First-principles data

- Cu4Au5Zn4 in I4/m, tetragonal: r²SCAN energy above the hull (EAH) 21 meV per atom, E_coh per atom 3.10 eV per atom, N(EF) 0.26 per eV per atom, Sommerfeld constant without mass enhancement 7.9 mJ/(mol K²), mass density 13.06 g/cm3, heat of formation with spin-orbit effects included -0.145 eV per atom
- Ni2In intermetallic: r²SCAN volumetric change from elements to compound -13.77 %, formation enthalpy ΔHf -3.00 kJ/mol, formation energy relative to competing phases 39.93 kJ/mol, Young's modulus (Y) 90.100 GPa, modulus of hydrostatic compression 155.4 GPa, modulus of rigidity (G) 32.1 GPa
- amorphous 67.5TiO2-26.5Bi2O3-6Nb2O5 (mol%): r2SCAN+rVV10 (remark: a learned potential made the glass) S_vib at room temperature 2.63 k_B per atom, zero point energy EZP 64.6 meV per atom
- Co6BSn2(111) in Fm-3m, cubic, film 4.3 angstroms in thickness: PBEsol+DMFT Sommerfeld coefficient γ 232.29 mJ/(mol K²)
- Mg4Ga5 in C2/m, monoclinic: r²SCAN energy above the hull (EAH) 65 meV per atom, E_coh per atom 2.44 eV per atom, N(EF) 0.29 per eV per atom, Sommerfeld constant without mass enhancement 6.12 mJ/(mol K²), mass density 4.32 g/cm3
- Mo2Ru7Co in P3m1, trigonal: PBEsol+DMFT Sommerfeld coefficient γ 30.00 mJ/(mol K²)
- Ga4Bi3Sb in P-43m: PET-OMAD-S (machine-learned potential) average linear thermal expansion coefficient at room temperature 2.896 ×10⁻⁶ K⁻¹, thermodynamic Grüneisen parameter γth at room temperature 0.280, Cp at room temperature 193.20 J/(mol K), entropy at 298.15 K 364.00 J/(mol K)
- Ba4Y2Cu6NiO15 in Cm, monoclinic: r2SCAN+U energy above the hull (EAH) 19 meV per atom, N(EF) 0.15 per eV per atom, Sommerfeld constant without mass enhancement 9.8 mJ/(mol K²), mass density 6.22 g/cm3
- Ca2MgSi2 in P4/mbm, tetragonal: r²SCAN energy above the hull (EAH) 87 meV per atom, E_coh per atom 3.50 eV per atom, N(EF) 0.46 per eV per atom, Sommerfeld constant without mass enhancement 5.45 mJ/(mol K²), mass density 2.27 g/cm3
- PtB in P-3m1, trigonal: PET-OMAD-S (machine-learned potential) lowest zone-center optical phonon frequency (negative if imaginary) 76.67 cm^-1, average linear thermal expansion coefficient at room temperature 9.208 ×10⁻⁶ K⁻¹, linear thermal expansion coefficient perpendicular to the c axis at room temperature 19.00 ×10⁻⁶ K⁻¹, linear thermal expansivity along c at room temperature -10.38 ×10⁻⁶ K⁻¹, thermodynamic Grüneisen parameter γth at room temperature 1.925, Cp at room temperature 38.90 J/(mol K)
- Ba2MgCuZn2 in Ibam: r²SCAN energy above the hull (EAH) 85 meV per atom, E_coh per atom 2.20 eV per atom, N(EF) 0.69 per eV per atom, Sommerfeld constant without mass enhancement 9.72 mJ/(mol K²), mass density 4.74 g/cm3
- Al4Cr2O9 in P-3c1, trigonal: r2SCAN+U molar heat capacity at constant volume at 50 K 6 J/(mol K), molar heat capacity at constant volume at 100 K 46 J/(mol K), molar heat capacity at constant volume at 200 K 165 J/(mol K), molar heat capacity at constant volume at 298 K 244 J/(mol K), molar heat capacity at constant volume at 600 K 333 J/(mol K), molar heat capacity at constant volume at 1000 K 358 J/(mol K)
- NaTl in Cmcm, orthorhombic: r²SCAN energy above the hull (EAH) 48 meV per atom, E_coh per atom 1.70 eV per atom, N(EF) 0.47 per eV per atom, Sommerfeld constant without mass enhancement 2.24 mJ/(mol K²), mass density 6.41 g/cm3, heat of formation with spin-orbit effects included -0.158 eV per atom [observed: NaTl (Fd-3m): formation enthalpy -33.08 kJ/mol (298 K)]
- RbTc(PO4)2 in C2/m, monoclinic: r²SCAN energy above the hull (EAH) 28 meV per atom, E_coh per atom 5.19 eV per atom, N(EF) 0.20 per eV per atom, Sommerfeld constant without mass enhancement 5.6 mJ/(mol K²), mass density 3.47 g/cm3
- C40 TiSi2 in P6_222, hexagonal: PBEsol+DMFT Sommerfeld coefficient γ 3.168 mJ/(mol K²) [observed: TiSi2 (Fddd): Sommerfeld coefficient 3.36 mJ/(mol K²) (from 1.6 to 22 K, from the heat capacity, on a single crystal)]
- PtSi3P2 in P1, triclinic: r²SCAN molar heat capacity at constant volume at 50 K 15.6 J/(mol K), molar heat capacity at constant volume at 100 K 48.6 J/(mol K), molar heat capacity at constant volume at 200 K 99.0 J/(mol K), molar heat capacity at constant volume at 298 K 121.8 J/(mol K), molar heat capacity at constant volume at 600 K 141.6 J/(mol K), molar heat capacity at constant volume at 1000 K 147.0 J/(mol K)
- ThMgCu2Si2 in P-3m1, trigonal: r²SCAN energy above the hull (EAH) 18 meV per atom, E_coh per atom 4.62 eV per atom, N(EF) 0.19 per eV per atom, Sommerfeld constant without mass enhancement 2.70 mJ/(mol K²), mass density 7.03 g/cm3, heat of formation with spin-orbit effects included -0.493 eV per atom
- NaTiHfTe4 in Cm, monoclinic, keeping the NaCrHfTe4 lattice: PBEsol+DMFT Sommerfeld coefficient γ 17.213 mJ/(mol K²)
- TiMoVO6 in P4_2nm, tetragonal: PBEsol+DMFT Sommerfeld coefficient γ 30.078 mJ/(mol K²)
- Rb2P3 in Fmmm: r2SCAN+rVV10 vibrational entropy S_vib at T = 50 K 35.5 J/(mol K), vibrational entropy S_vib at T = 100 K 83.0 J/(mol K), vibrational entropy S_vib at T = 200 K 148.0 J/(mol K), vibrational entropy S_vib at T = 298 K 192.0 J/(mol K), vibrational entropy S_vib at T = 600 K 274.5 J/(mol K), vibrational entropy S_vib at T = 1000 K 337.5 J/(mol K)
- FeNi2Pd5 in Pbam: r²SCAN energy above the hull (EAH) 44 meV per atom, E_coh per atom 4.37 eV per atom, N(EF) 0.62 per eV per atom, Sommerfeld constant without mass enhancement 11.76 mJ/(mol K²), mass density 10.72 g/cm3
- V4ZnC2As in P-6m2, hexagonal: r²SCAN energy above the hull (EAH) 54 meV per atom, E_coh per atom 5.29 eV per atom, N(EF) 0.50 per eV per atom, Sommerfeld constant without mass enhancement 9.36 mJ/(mol K²), mass density 6.45 g/cm3
- PtGaGe in F-43m, cubic: r²SCAN lowest zone-center optical phonon frequency (negative if imaginary) 157.5 cm^-1, average linear thermal expansion coefficient at room temperature 10.54 ×10⁻⁶ K⁻¹, thermodynamic Grüneisen parameter γth at room temperature 1.847, Cp at room temperature 73.83 J/(mol K), entropy at 298.15 K 114.96 J/(mol K)
- Cu71Zr29 metallic glass: r²SCAN (remark: a learned potential made the glass) N(EF) 0.62 per eV per atom, unrenormalised electronic heat capacity coefficient 1.8 ×10⁻⁴ k_B/K per atom